Compound & Symmetry & System & Method & Result & experiment \\
\hline
Nb2BN & Cmcm & - & r2SCAN & net spin moment 0.00 μB per atom & - \\
zircon-type LuPO$_4$ & I4$_1$/amd & - & HSE06+D3 & elastic stiffness c33 404 GPa; elastic stiffness c44 87.6 GPa; elastic stiffness c66 22.2 GPa & C33 382 GPa (Brillouin scattering), C44 84.6 GPa (Brillouin scattering), C66 21.7 GPa (Brillouin scattering) \\
O2 Sn1 V1 & C2/m & - & r²SCAN+U & root-mean-square displacement of tin atoms along a at 298 K 0.097 angstrom; √⟨u_b²⟩ of Sn at 298 K 0.091 angstrom; 298 K rms displacement ⟨u_c²⟩^(1/2) of tin atoms 0.103 angstrom; root-mean-square displacement of vanadium atoms along a at 298 K 0.066 angstrom; √⟨u_b²⟩ of V at 298 K 0.064 angstrom; 298 K rms displacement ⟨u_c²⟩^(1/2) of vanadium atoms 0.074 angstrom & - \\
Co1 Ir2 Ni8 & C2/m & - & r²SCAN+SOC & orbital magnetic moment of cobalt with spins along [203] 0.066 μ_B; Co orbital moment for magnetization along the b axis 0.068 μ_B & - \\
Sr8Fe8O23 & I4/mmm & - & r²SCAN+U & N(E$_F$) 0.070 per eV per atom & - \\
Ba6 S1 Te5 & C2/m & - & r²SCAN+rVV10 & rms atomic displacement of barium per Cartesian direction at 0 K 0.042 angstrom; rms atomic displacement of tellurium per Cartesian direction at 0 K 0.042 angstrom; rms atomic displacement of sulfur per Cartesian direction at 0 K 0.062 angstrom & - \\
B6 Nb5 & Cmmm & Cu at infinite dilution & r2SCAN & copper heat of solution 1.36 eV; Cu solution enthalpy at saturation 1.36 eV; misfit volume of Cu 7.8 Å^3; solution enthalpy difference (at saturation minus from the element) 0.00 eV & - \\
Hf1 O6 Ra2 U1 & Fm-3m & - & r²SCAN+U shifted to the HSE06 gap & linear absorption coefficient (direct transitions, 589 nm) 0.00 per μm; ideal solar cell efficiency for a 0.5 μm thick absorber with direct absorption only 6.3 % & - \\
Li8Ce7Ge10 & Cmmm & - & r2SCAN & distance between nearest germanium atoms 2.50 angstrom; nearest-neighbour bond length d(Li–Ge) 2.59 angstrom; distance between nearest lithium atoms 2.60 angstrom; nearest-neighbour bond length d(Ce–Ge) 3.13 angstrom; nearest-neighbour bond length d(Li–Ce) 3.14 angstrom & - \\
Cd1 Cl8 Ga2 & C2/m & - & r²SCAN+rVV10 & maximum phonon frequency 435 cm-1; ω$_{LO}$,max at Γ 435 cm-1; first moment of the normalized phonon density of states 172 cm-1; Debye temperature from the mean phonon frequency 330 K; largest phonon band gap 85 cm-1; E$_{ZPE}$ 32.0 meV per atom & - \\
Mg2TiVIr2Zn2 & Pmn21 & 2 + 2 superlattice & PBEsol & computed energy band gap 0.00 eV & - \\
Fe1 Pt1 Rh2 & Pmm2 & - & r2SCAN & unscreened Drude plasma frequency ħω_p 4.81 eV; minimum unscreened plasma energy over polarizations 4.04 eV; negative of the ratio of the real to the imaginary part of the permittivity at 633 nm 0.47; total solar absorptance of an opaque surface 27 %; daylight transmission at 10 nm thickness 11 %; hyperbolic bandwidth 0.00 eV & - \\
Mg4 Mn1 Ni2 O8 & Pmmn & - & r²SCAN+U & formation energy per atom -2.36 eV per atom & - \\
Co1 Ge1 Ni2 & P4/mmm & - & r2SCAN & 4p orbital population per Ge atom (occupied states) 3.1; occupied Ge 4p band centre relative to E$_F$ -4.97 eV & - \\
Be2 Cd1 Te3 & I4/mmm & - & HSE06 & computed energy band gap 0.00 eV & - \\
H5 K2 Sc1 & P4/mmm & - & vdW-DF3-opt1 & wavenumber of the lowest-lying optical phonon at the Brillouin zone centre (negative if imaginary) -131.5 cm-1 & - \\
Ti8Ta & I4/mmm & - & r2SCAN & volume-normalized absorption cross section of a small nanosphere in water (400–700 nm) 14 μm²/μm³; volume-normalized absorption cross section of a small nanosphere in water (700–1350 nm) 5.4 μm²/μm³ & - \\
Ba1 Mg1 O4 & C2 & - & PBEsol & electron band mass 1.45 m0 & - \\
Ba2 P1 Sb2 Sn2 & C2/m & - & r²SCAN+rVV10 & CIELAB lightness L* 71; colour parameter a* 1; b* (CIELAB color) -8; C*$_{ab}$ 8 & - \\
(1 0 0) P3 Sc4 surface & I4/mmm & - & r2SCAN & workfunction 3.72 eV & - \\
KCu2H3S2O10 & C2/m & - & r²SCAN+U & 3p orbital population per K atom (occupied states) 6.0; occupied K 3p band center relative to the valence band maximum -10.66 eV; 3d orbital population per Cu atom (occupied states) 9.2; occupied Cu 3d band center relative to the valence band maximum -3.17 eV; 1s orbital population per H atom (occupied states) 0.3; occupied H 1s band center relative to the valence band maximum -7.27 eV & - \\
Bi1 Li1 Rh1 Y1 & F-43m & - & vdW-DF & formation energy per atom -0.62 eV per atom & - \\
Bi2 O6 W1 & Aea2 & p-type carriers & r²SCAN+SOC & Seebeck coefficient at 300 K and a carrier concentration of 1e+18 cm⁻³ 679 μV K⁻¹; Seebeck coefficient at 300 K and a carrier concentration of 1e+19 cm⁻³ 481 μV K⁻¹; Seebeck coefficient at 300 K and a carrier concentration of 1e+20 cm⁻³ 286 μV K⁻¹; Seebeck coefficient at 300 K and a carrier concentration of 1e+21 cm⁻³ 114 μV K⁻¹ & - \\
Be4 O7 W1 & F-43m & - & r²SCAN shifted to the HSE06 gap & energy at which direct absorption first reaches 10 per micrometre 4.35 eV; linear absorption coefficient (direct transitions, 589 nm) 0.00 per μm; ideal solar cell efficiency for a 0.5 μm thick absorber with direct absorption only 0.0 % & - \\
ordered Mg$_{0.5}$Cd$_{0.5}$Te & I-42d & at 300 K & r²SCAN+rVV10 & phononic part of the thermal conductivity 4.5 W m⁻¹ K⁻¹; isotopically pure lattice thermal conductivity 4.6 W m⁻¹ K⁻¹; κ$_{ph}$ with boundary scattering for 100 nm grains 1.9 W m⁻¹ K⁻¹; lattice component of thermal diffusivity 3.9 mm²/s; isochoric heat capacity per unit volume 1.17 MJ/(m³ K); specific-heat-weighted anharmonic phonon linewidth in percent of frequency 1.4 & - \\
La3Tb & I4/mmm & (100) surface & r2SCAN & γ$_{surf}$ 0.78 J/m2 & - \\
Ba2Ir3Al9 & C2/c & - & r2SCAN & resistivity–mean free path product along the worst axis 82.9 ×10⁻¹⁶ Ω m² & - \\
ordered In$_{0.4}$Ga$_{0.6}$P$_{0.4}$As$_{0.6}$ & R3m & - & PET-OMAD-S (machine-learned potential) & wavenumber of the lowest-lying optical phonon at the Brillouin zone centre (negative if imaginary) 35.76 cm-1; average κ$_L$ at 300 K 14.24 W m⁻¹ K⁻¹; κ$_L$ (⊥ c, 300 K) 16.47 W m⁻¹ K⁻¹; κ$_l$,avg (300 K, no isotope scattering) 14.36 W m⁻¹ K⁻¹ & - \\
BaFe2Nb2(PO4)6 & R3 & - & HSE06 & computed direct band gap 4.17 eV & - \\
AgAu5 & Amm2 & - & r2SCAN & CIELAB lightness L* 83; colour parameter a* 14; b* (CIELAB color) 13; C*$_{ab}$ 19 & - \\
CHCuN$_7$ & P2$_1$2$_1$2$_1$ & - & r²SCAN+rVV10 & elastic stiffness C11 48.5 GPa; elastic stiffness C12 10.9 GPa; elastic stiffness C13 14.2 GPa; elastic stiffness C22 41.7 GPa; elastic stiffness C23 27.8 GPa; elastic stiffness C33 46.9 GPa & - \\
Se2 Te1 & R-3m & - & r²SCAN+rVV10 & electron density-of-states effective mass 0.093 m0; effective density of states in the conduction band at 300 K 7.1e+17 cm⁻³; E$_{CB2}$ − E$_{CB1}$ 0.79 eV; hole effective mass m$_p$* 0.55 m0; hole density-of-states effective mass 1.2 m0; N$_v$ at 300 K 3.4e+19 cm⁻³ & - \\